Computed values

[PET-OMat-S (machine-learned potential)] hexagonal intermetallic Y₃Au₂Pd₃ (space group P6̄2m): bulk modulus B_0 = 93 GPa
[r2SCAN] tetragonal intermetallic Ba₂Ga₇Sn (space group P4̄m2): bulk modulus B_0 = 52 GPa
[r2SCAN] tetragonal intermetallic Hf₃In₄ (space group P4/mbm): bulk modulus B_0 = 87 GPa
[r²SCAN+rVV10] monoclinic Y₆SbAs₂Se₃ (space group C2/m): bulk modulus B_0 = 79 GPa
[r2SCAN] tetragonal calcium pernitride (CaN₂) (space group I4/mmm): bulk modulus B_0 = 87 GPa; vs experimental value: bulk modulus = 89 GPa (298 K, synchrotron powder XRD in a diamond-anvil cell)
[r²SCAN+rVV10] cubic Tl₃AsS₃ (space group P2₁3): bulk modulus B_0 = 27 GPa
[r2SCAN] tetragonal intermetallic Zr₂In₅ (space group P4/mbm): bulk modulus B_0 = 78 GPa
[PET-MAD-S 1.6 (machine-learned potential)] orthorhombic Cu₂CdPbS₂Se₂ (space group Fmm2): bulk modulus B_0 = 60 GPa
[MACE-MPA-0 (machine-learned potential)] Ti4Ir2Co (space group R-3m): bulk modulus B_0 = 163 GPa
[r²SCAN+rVV10] rhombohedral lead tin selenide Pb₄SnSe₅ (space group R3̄m): bulk modulus B_0 = 55 GPa
[r2SCAN] hexagonal intermetallic NbAl₅ (space group P6₃22): bulk modulus B_0 = 118 GPa
[r²SCAN+U+rVV10] MnBC5O5Cl2 (space group Fdd2): bulk modulus B_0 = 11 GPa
[r2SCAN] Ir3Te8 (space group R-3): bulk modulus B_0 = 75 GPa
[PET-OMAD-S (machine-learned potential)] cubic intermetallic Hf₃Ag (space group Pm3̄n): bulk modulus B_0 = 112 GPa
[r²SCAN+rVV10] orthorhombic strontium tin phosphide Sr₇SnP₆ (space group Ibam): bulk modulus B_0 = 42 GPa
[r2SCAN] hexagonal Ti₄RhC₂Se (space group P6̄m2): bulk modulus B_0 = 188 GPa
[r2SCAN] orthorhombic Cu₂CdSnSe₂S₂ (space group Fmm2): bulk modulus B_0 = 66 GPa
[PBEsol] monoclinic calcium zirconium titanium oxide CaZrTi₂O₇ (space group C2): bulk modulus B_0 = 122 GPa
[r²SCAN+rVV10] GeBr2F2 (space group C2/c): bulk modulus B_0 = 9 GPa
[LDA] orthorhombic indium orthoarsenate (InAsO₄) (space group Cmcm): bulk modulus B_0 = 81 GPa
[r2SCAN] tetragonal distrontium iridium tetroxide (Sr₂IrO₄) (space group I4/mmm): bulk modulus B_0 = 149 GPa; vs experimental value: Sr2IrO4 (I41/acd): bulk modulus = 162 GPa (20 K, synchrotron powder XRD in a diamond anvil cell with helium)
[r²SCAN+rVV10] monoclinic BiSn₄Te₂Se (space group P2/m): bulk modulus B_0 = 51 GPa
[r2SCAN] tetragonal intermetallic MgPt₂Al₉ (space group I4₁/amd): bulk modulus B_0 = 108 GPa
[r2SCAN] orthorhombic titanium zinc oxide Ti₃ZnO (space group Cmcm): bulk modulus B_0 = 159 GPa